formula & symmetry & system & method & remark & result & measured \\
\hline
Cl$_8$H$_2$PaRb & #2 & - & r2SCAN+rVV10 shifted to the HSE06 gap & - & refractive index at long wavelengths 1.75; electronic permittivity 3.05; refractive index at 589 nm 1.78; birefringence at long wavelengths 0.064; birefringence at 589 nm 0.067; Abbe number 29 & - \\
NiGe2 & Cmce & - & DFT (r2SCAN) & metallic, and in good metals electrons carry most of the heat & electronic thermal conductivity by Wiedemann Franz at 300 K 43 W/(m K); bulk over shear modulus 2.46; longitudinal sound speed 5.01 km/s; transverse sound speed 2.57 km/s; mean sound speed 2.88 km/s; Debye temperature 349 K; minimum lattice thermal conductivity 0.94 W/(m K) & - \\
AsCuOTh & #129 & - & DFT (r2SCAN) & - & nearest neighbours (Th–O) 2.40 Å; nearest neighbours (Cu–As) 2.48 Å & - \\
AgAlMo2O8 & C2/c & - & DFT (r2SCAN) & - & mean Bader basin volume (Ag) 19.1 Å³; mean Bader basin volume (Al) 3.2 Å³; mean Bader basin volume (Mo) 10.8 Å³; mean Bader basin volume (O) 15.5 Å³ & - \\
C$_{24}$H$_{24}$F$_6$PS$_{16}$ & #2 & - & r2SCAN+rVV10 & - & electrons per atom (filled shells, C 2p) 2.6; band centre from the Fermi level (filled shells, C 2p) -6.45 eV; electrons per atom (filled shells, H 1s) 0.6; band centre from the Fermi level (filled shells, H 1s) -6.45 eV; electrons per atom (filled shells, P 3p) 0.8; band centre from the Fermi level (filled shells, P 3p) -9.63 eV & - \\
Au$_2$Ho & #139 & - & DFT (PBE) & - & lattice constant a 3.731 Å; lattice constant c 9.031 Å & a = 3.676, c = 8.934 Å (CaC2 type) \\
CuO$_6$PbPt$_2$ & #65 & fixed PbPdPt$_2$O$_6$ cell & PBEsol+SOC & - & net moment 0.1 μB per atom & - \\
In$_3$S$_5$Tl & #12 & temp. 300 K & DFT (r2SCAN) & - & frequency below which heat is carried (50%) 54 cm-1; frequency below which heat is carried (90%) 193 cm-1 & - \\
CdCsTe$_3$Tm & #63 & - & r2SCAN+rVV10 & - & highest phonon frequency 177 cm-1; highest longitudinal phonon frequency at gamma 177 cm-1; mean phonon frequency 89 cm-1; Debye temperature of the mean phonon frequency 171 K; widest phonon gap 0 cm-1; zero point energy 16.6 meV/atom & - \\
Cd$_3$O$_4$Zn & #31 & $\mathrm{Zn_{i}}$ center & r2SCAN with HSE06 band edges & further charges may be stable & transition level above valence band (+2/+1) 1.26 eV; transition level below conduction band (+2/+1) 0.05 eV; transition level above valence band (+1/0) 1.29 eV; transition level below conduction band (+1/0) 0.01 eV & - \\
Al$_2$Pt & #140 & - & DFT (r2SCAN) & - & resistivity times mean free path, ρλ (along c) 12.48 10⁻¹⁶ Ω m² & - \\
C$_8$H$_{24}$Ge$_2$InP & #2 & - & r2SCAN+rVV10 & - & hole mass (at 11° from [110]) 10 m_e; hole mass (at 6° from the normal to the ab plane) 24 m_e; hole mass (at 13° from [1−10]) 26 m_e & - \\
In$_2$Se$_5$Si & #20 & - & r2SCAN+rVV10 & - & net moment 0.0 μB per atom & - \\
CrMg$_3$N$_3$ & #63 & - & DFT (r2SCAN) & - & mean Bader charge (Mg) 1.69 e; mean Bader charge (Cr) 0.83 e; mean Bader charge (N) -1.97 e & - \\
PdC$_{10}$N$_2$H$_{10}$Cl$_6$ & #2 & - & r2SCAN+rVV10 & - & field gradient Vzz (N) 2.02 ×10²¹ V/m²; field gradient's asymmetry (N) 0.28; quadrupole coupling size (N) 1.00 MHz; highest NQR line (N) 0.820 MHz & - \\
alpha-O$_4$TeV & #14 & - & r2SCAN+U & - & hole mass (along a) 1.6 m_e; hole mass (along b) 3.0 m_e; hole mass (normal to the ab plane) 6.2 m_e & - \\
O$_3$Sb$_2$ & #12 & - & r2SCAN+rVV10 & - & exfoliation energy 18.3 meV/Å²; exfoliation energy 75 meV/atom; layer ionisation energy 5.43 eV & - \\
Au$_3$NaS$_4$Ti & #215 & - & PET-MAD-S 1.6 (machine-learned potential) & - & lowest optical phonon at the zone centre (negative if imaginary) 15.14 cm⁻¹ & - \\
Ca5(PO4)3Br & P63/m & - & DFT (r2SCAN) & - & density 3.37 g/cm³; energy above competing phases -13 meV/atom; cohesive energy 5.77 eV/atom & density 3.376 g/cm³ (apatite, X-ray density, from lattice parameters) \\
C4H12ORe & C2/c & - & r2SCAN+rVV10 & - & electron mass (at 5° from the normal to the ab plane) 40 m_e & - \\
Bi$_2$Mg$_{10}$Te$_7$ & #44 & - & r2SCAN+rVV10 & - & energy of formation -0.8 eV per atom & - \\
H$_6$Ir$_3$Os$_3$Re & #176 & - & DFT (r2SCAN) & - & volume 10 Å³ per atom & - \\
Al$_2$CdO$_6$Te & #15 & - & DFT (r2SCAN) & - & energy above hull 78 meV/atom; cohesive energy 4.95 eV/atom; density 5.10 g/cm³; formation energy with spin-orbit coupling -2.189 eV/atom & - \\
NpO$_{12}$Pt$_3$Rb$_2$ & #166 & - & hybrid DFT (HSE06) & - & computed gap of one spin 2.18 eV & - \\
Br$_6$HfMn & #163 & temp. 300 K & r2SCAN+U+rVV10 & - & frequency below which heat is carried in 100 nm grains (50%) 30 cm-1; frequency below which heat is carried in 100 nm grains (90%) 61 cm-1 & - \\
Se$_3$Y$_2$ & #167 & fixed Sc$_2$Se$_3$ cell & DFT (PBEsol) & - & lowest optical phonon at the zone centre (negative if imaginary) -48.67 cm⁻¹ & - \\
CoF$_2$·2H$_2$O & #2 & - & r2SCAN+U+rVV10 & - & computed band gap 4.0 eV & - \\
Sb$_4$Se$_3$ & #166 & conduction-band electrons & HSE06 with spin–orbit coupling & - & highest power factor over relaxation time (300 K) 18 ×10¹⁰ W/(m K² s); highest power factor over relaxation time (600 K) 46 ×10¹⁰ W/(m K² s); highest power factor over relaxation time (900 K) 63 ×10¹⁰ W/(m K² s) & - \\
amorphous Si$_{0.9}$P$_{0.1}$O$_{2.05}$/gallium nitride heterojunction & - & - & r2SCAN with hybrid band edges & a learned potential made the glass; this method failed a lab check: barrier for electrons & electron barrier 4.011 eV & - \\
AsCCoNa$_3$O$_7$ & #4 & - & r2SCAN+U & - & computed least direct gap 3.68 eV & - \\
tetragonal perovskite O$_3$PbTi & - & - & MACE-MPA-0 (machine-learned potential) & - & volume 14 Å³ per atom & volume 12.62 Å³/atom (298 K, diffraction) \\
C$_3$NbSiW & #156 & -1.6% biaxial strain parallel to (10$\bar{1}$0) & DFT (PBEsol) & - & lowest optical phonon at the zone centre (negative if imaginary) 77.95 cm⁻¹ & - \\